First-principles data

1. La2Pt3Si5 [Ibam, No. 72]: DFT (r2SCAN) DOS at EF with SOC 0.26 per eV per atom, E_coh with spin-orbit coupling 5.69 eV per atom
2. tetragonal PbTiO3 [P4mm], Pb vacancy: r2SCAN with HSE06 band edges (remark: further charges may be stable) (0/2+) thermodynamic transition level above the valence band edge 0.09 eV, (0/2+) thermodynamic transition level below the conduction band edge 2.97 eV, (2-/0) thermodynamic transition level above the valence band edge 0.10 eV, (2-/0) thermodynamic transition level below the conduction band edge 2.96 eV
3. LaPd4In2Sn [R-3m, No. 166]: DFT (r2SCAN) PDOS(EF) of lanthanum 5d orbitals per eV per atom of La 1.04, PDOS(EF) of lanthanum 4f orbitals per eV per atom of La 0.078, PDOS(EF) of palladium 4d orbitals per eV per atom of Pd 0.23, PDOS(EF) of indium 5s orbitals per eV per atom of In 0.080, PDOS(EF) of indium 5p orbitals per eV per atom of In 0.40, PDOS(EF) of tin 5s orbitals per eV per atom of Sn 0.10
4. K2ReH9 [P-62m, No. 189]: hybrid DFT (HSE06) cell volume per atom 12 A^3/atom [experimental value: volume 12.23 Å³/atom (diffraction)]
5. CsRa2Nb3O10 [P4/mmm, No. 123]: DFT (r2SCAN) average Bader volume of Cs 34.9 Å3, average Bader volume of Ra 23.6 Å3, average Bader volume of Nb 9.7 Å3, average Bader volume of O 14.6 Å3
6. SrB5O7F3 [Cmc2_1, No. 36]: DFT (r2SCAN) longitudinal e_max 0.34 C m⁻², largest longitudinal piezoelectric modulus d 5.6 pC/N, maximum piezoelectric strain constant in shear 4.6 pC/N, hydrostatic d coefficient magnitude 7.0 pC/N, longitudinal piezoelectric g constant maximised over direction 123 mV m/N, largest thin-film piezoelectric coefficient e31,f 0.21 C m⁻²
7. FeInCr2O8 [C2/m, No. 12]: r2SCAN+U opposite-spin valence band edge below the VBM 1.76 eV, E_CBM(opposite spin) − E_CBM 1.20 eV
8. Hf2InN [P6_3/mmc, No. 194], biaxially strained by +3% in the (11-20) plane: hybrid DFT (HSE06) (remark: without LO-TO splitting) top zone-centre optical mode 541 cm⁻¹
9. trirutile LiFe2F6 [P4_2nm, No. 102]: r2SCAN+U r.m.s. amplitude of thermal vibration of Li along the c-axis at T = 298 K 0.117 Å, √⟨u_⊥c²⟩ of Li at 298 K 0.131 Å, r.m.s. amplitude of thermal vibration of Fe along the c-axis at T = 298 K 0.080 Å, √⟨u_⊥c²⟩ of Fe at 298 K 0.085 Å, r.m.s. amplitude of thermal vibration of F along the c-axis at T = 298 K 0.099 Å, √⟨u_⊥c²⟩ of F at 298 K 0.113 Å
10. BaAl4O7 [Pmn21], (100) surface, ending in half a plane of BaO over Al, from the bulk band edges: hybrid DFT (HSE06) surface electron affinity 0.8 eV
11. ZrNbSe4 [P2/m, No. 10]: r2SCAN+rVV10 shear modulus 28 GPa, Young's modulus (Y) 68 GPa
12. ScInTe3 [R3m, No. 160]: hybrid DFT (HSE06) valence-band DOS effective mass md* from HSE06 0.50 m₀, hole Fermi surface complexity factor (HSE06) 1.6, HSE06 hole effective mass along the lightest direction 0.25 m₀, largest principal hole effective mass (HSE06) 3.17 m₀, smallest HSE06 direct gap between the top two valence bands near the band edge 0.08 eV, assured HSE06 complexity factor for holes 1.6
13. C6H10N2Na2O10S2Zn [P21/c]: r2SCAN+rVV10 shifted to the HSE06 gap refractive index nb at 589 nm 1.56, refractive index at 589 nm for light polarized at 46° to a 1.59, 589 nm refractive index for polarization 38° off the c-axis 1.65
14. CdGe2O5 [P-1, No. 2]: DFT (r2SCAN) electronic band gap at the r2SCAN level without SOC 2.45 eV
15. Sr4GaSn3 [Pmm2, No. 25]: DFT (r2SCAN) 11 component of the elastic stiffness tensor in Voigt notation 73.7 GPa, 12 component of the elastic stiffness tensor in Voigt notation 19.8 GPa, 13 component of the elastic stiffness tensor in Voigt notation 18.4 GPa, 22 component of the elastic stiffness tensor in Voigt notation 68.3 GPa, 23 component of the elastic stiffness tensor in Voigt notation 17.8 GPa, 33 component of the elastic stiffness tensor in Voigt notation 69.4 GPa
16. ZnIn2Te4 [I-42m, No. 121]: DFT (r2SCAN) (remark: signs depend on the cell's orientation) frequency-doubling coefficient d14 -98.0 pm/V
17. Sr4V2O9 [P-3c1]: DFT (r2SCAN) hull distance 233 meV/atom, cohesive energy Ec 5.68 eV per atom, density 4.66 g/cm³
18. LaSnSbO6 [P312, No. 149]: DFT (r2SCAN) calculated min. direct gap 4.15 eV
19. Sc7Si2Te2 [Imm2], (001) surface: DFT (r2SCAN) surface energy per unit area 1.0 J m⁻²
20. Al2Ge2O7 [C2/c, No. 15], missing O atom (v_{O}), Wyckoff 4e, x = 0, y = 0.67, z = 0.25: hybrid DFT (HSE06) (0/2+) thermodynamic transition level above the valence band edge 2.32 eV, (0/2+) thermodynamic transition level below the conduction band edge 3.30 eV, acceptor ionization energy (-/0) 5.20 eV, (-/0) thermodynamic transition level below the conduction band edge 0.42 eV
21. CsBaVF6 [Imma, No. 74]: hybrid DFT (HSE06) highest V on-site moment magnitude within atom-centered spheres 1.53 μ_B
22. Li4Sr4AsP3 [Pm]: DFT (LDA) (remark: doubtful: it includes the strain energy of another functional's geometry) mixing enthalpy with respect to Pnma LiSrAs and Pnma LiSrP 1.823 meV/atom
23. Pd8Bi4Se [Pmm2, No. 25]: DFT (r2SCAN) formation energy -0.2 eV per atom
24. DyGa3 [R-3m, No. 166]: DFT (r2SCAN) occupation n_5d per Dy atom 2.4, EF-referenced center of mass of the occupied Dy 5d partial DOS -2.67 eV, occupation n_4s per Ga atom 1.1, EF-referenced center of mass of the occupied Ga 4s partial DOS -6.25 eV, occupation n_4p per Ga atom 2.0, EF-referenced center of mass of the occupied Ga 4p partial DOS -3.47 eV